At the DFT-PBEsol level, SnPbSSe (space group Cm, #8) shows a volume of 26.0 Å³/atom. According to DFT-PBEsol, Ba₂GeTe₂F₂ (space group P4̄m2, #115) has a volume of 28.2 Å³/atom. According to DFT (r2SCAN), Ba₄Ga(CN₂)N₃ (space group P2₁/c, #14) has a volume of 19.7 Å³/atom. At the hybrid DFT (HSE06) level, calcium indium oxide (Ca₂In₂O₅) (space group Pnma, #62) shows a volume of 14.2 Å³/atom. At the DFT (r2SCAN) level, gold fluoride (Au₂F) (space group C2, #5) shows a volume of 15.7 Å³/atom. According to DFT (r2SCAN), Na2PaHfSe4 (space group P2/m) has a volume of 24.0 Å³/atom. According to r²SCAN+rVV10, CdCl2-type nickel(II) iodide (space group R3̄m, #166) has a volume of 29.2 Å³/atom. At the DFT (r2SCAN) level, the Zr-Ti-Zn compound ZrTiZn₄ (space group F4̄3m, #216) shows a volume of 15.7 Å³/atom. At the B3LYP level, alpha-iron tetraphosphide (space group P2₁/c, #14) shows a volume of 15.1 Å³/atom. Experimentally, FeP4 (C2221) has a volume of 14.13 Å³/atom (diffraction). According to DFT (r2SCAN), K₂CdSiS₄ (space group C2, #5) has a volume of 26.3 Å³/atom. According to DFT (r2SCAN), Pd4Al3Ge (space group R3) has a volume of 14.6 Å³/atom. At the PET-OMAD-S+D3(BJ) (machine-learned potential) level, BeZn₄SeTe₄ (space group Imm2, #44) (under biaxial strain of +1.5% in the (001) plane) shows a volume of 24.9 Å³/atom. According to r²SCAN+U, sodium gallium uranium iodide (NaGa₂UI₈) (space group P2/m, #10) has a volume of 40.2 Å³/atom. According to SCAN, potassium lithium hafnium selenide (K₂Li₂HfSe₄) (space group C2/m, #12) has a volume of 24.0 Å³/atom. According to r²SCAN+SOC, Zr3W2 (space group I4/mmm) has a volume of 19.8 Å³/atom. According to r²SCAN+rVV10, barium yttrium telluride (Ba₂Y₃Te₆) (space group C2/m, #12) has a volume of 37.1 Å³/atom. According to r²SCAN+D3(BJ)-ATM, alpha-Mg2V2O7 (space group P21/c) (-1% uniaxial strain along [010]) has a volume of 11.5 Å³/atom. As measured, unstrained Mg2V2O7 (P21/c) has a volume of 11.74 Å³/atom (diffraction). According to DFT (LDA), V₂CGe MAX phase (at 9 GPa) has a volume of 10.8 Å³/atom. At the DFT (r2SCAN) level, CaFe2Al9 (space group P6/mmm) shows a volume of 17.1 Å³/atom. According to r²SCAN+U+rVV10, rubidium silver manganese bromide (Rb₃AgMn₂Br₈) (space group P3̄m1, #164) has a volume of 34.4 Å³/atom. At the DFT (r2SCAN) level, neptunium nickel silicide (NpNi₂Si₂) (space group I4/mmm, #139) shows a volume of 14.9 Å³/atom. At the SevenNet-0 (machine-learned potential) level, lithium ytterbium yttrium fluoride (Li₂YbYF₈) (space group I4̄, #82) shows a volume of 12.3 Å³/atom. According to PET-MAD-S 1.6 (machine-learned potential), Ti₂MoWGe₄Si₄ (space group C222, #21) has a volume of 14.3 Å³/atom. According to DFT (r2SCAN), the Tb-Au-Al compound TbAu₃Al₇ (space group R3̄c, #167) has a volume of 17.9 Å³/atom. When TbAu3Al7 (R-3c) is measured, the volume is 17.75 Å³/atom (diffraction).